Computed values

formula & symmetry & case & method & remark & result & experiment \\
\hline
SrInSn & #187 & - & r²SCAN & - & quadrupole coupling size (In) 25.6 MHz; highest NQR line (In) 4.27 MHz; field gradient Vzz (Sn) -12.1 ×10²¹ V/m²; field gradient's asymmetry (Sn) 0.00 & - \\
PbCd2Se2Te & #156 & in the unit cell of PbSn2Se2Te & PBEsol & - & density of states within about 0.2 eV of the Fermi level 0.065 states/eV per atom & - \\
Ba2Cd2As2O & #194 & - & r²SCAN+rVV10 & - & electrons per atom (filled shells, As 4p) 4.7; band centre from the valence band top (filled shells, As 4p) -1.71 eV; electrons per atom (filled shells, O 2p) 5.3; band centre from the valence band top (filled shells, O 2p) -2.45 eV & - \\
CoFeSe2 & P-4m2 & - & r²SCAN+rVV10 shifted to the HSE06 gap & - & refractive index at 589 nm (across c) 4.87; refractive index at 589 nm (along c) 3.41 & - \\
Y2TeSeF2 & #12 & - & r²SCAN+D3(BJ)-ATM & doubtful & static dielectric constant 17.4 & - \\
C3H5N9 & P-1 & - & r²SCAN+rVV10 & - & volume 9.4 Å³ per atom & volume = 9.92 Å³/atom (150 K, diffraction) \\
Au2HgSiS2Se2 & #5 & - & r²SCAN & - & volume 25.9 Å³ per atom & - \\
amorphous silicon tantalum scandium oxide (Ta/(Si+Ta+Sc) = 0.33, Sc/(Si+Ta+Sc) = 0.18) & - & - & r²SCAN & a learned potential made the glass & computed gap with tail states 4.088 eV & - \\
CrSbSe3 & P21/m & - & r²SCAN+rVV10 & - & elastic constant (C46) -0.3 GPa & - \\
CaFeTi2N4 & #63 & - & r²SCAN & - & nearest neighbours (Fe–N) 1.84 Å; nearest neighbours (Ti–N) 1.93 Å; nearest neighbours (Ca–N) 2.37 Å & - \\
ordered Hf0.5Zr0.5O2 & #7 & Y–W defect pair (Y(Zr)–W(Hf)), ordered arrangement of the alloy atoms & HSE06 & - & binding energy (positive if they attract) (W_Hf(+2) + Y_Zr(-1) → W_Hf–Y_Zr(+1)) 0.50 eV; binding energy (positive if they attract) (W_Hf(+1) + Y_Zr(-1) → W_Hf–Y_Zr(0)) 0.37 eV; binding energy (positive if they attract) (W_Hf(0) + Y_Zr(-1) → W_Hf–Y_Zr(-1)) 0.11 eV; binding energy (positive if they attract) (W_Hf(-1) + Y_Zr(-1) → W_Hf–Y_Zr(-2)) -0.12 eV; binding energy (positive if they attract) (W_Hf(-2) + Y_Zr(-1) → W_Hf–Y_Zr(-3)) -0.13 eV & - \\
Bi12GeO20 & #197 & - & r²SCAN & - & gap slope with pressure -21.0 meV/GPa; computed gap slope with log volume 1.31 eV; computed least direct gap slope with log volume 0.74 eV; hydrostatic bulk modulus 62.6 GPa & bulk modulus = 63.3 GPa \\
CTeO5 & P-1 & - & r²SCAN+rVV10 & - & density 4.22 g/cm³; energy above competing phases 140 meV/atom; cohesive energy 4.53 eV/atom & - \\
TiIr & #63 & - & r²SCAN & - & resistivity times mean free path along worst axis 198 ×10⁻¹⁶ Ω m² & - \\
Rb3AgCr2O8 & P-3m1 & - & HSE06 & - & computed band gap 3.90 eV & - \\
tetragonal SiS2 & #122 & temperature: 600 K & r²SCAN & - & frequency below which heat is carried (50%) 75 cm-1; frequency below which heat is carried (90%) 195 cm-1 & - \\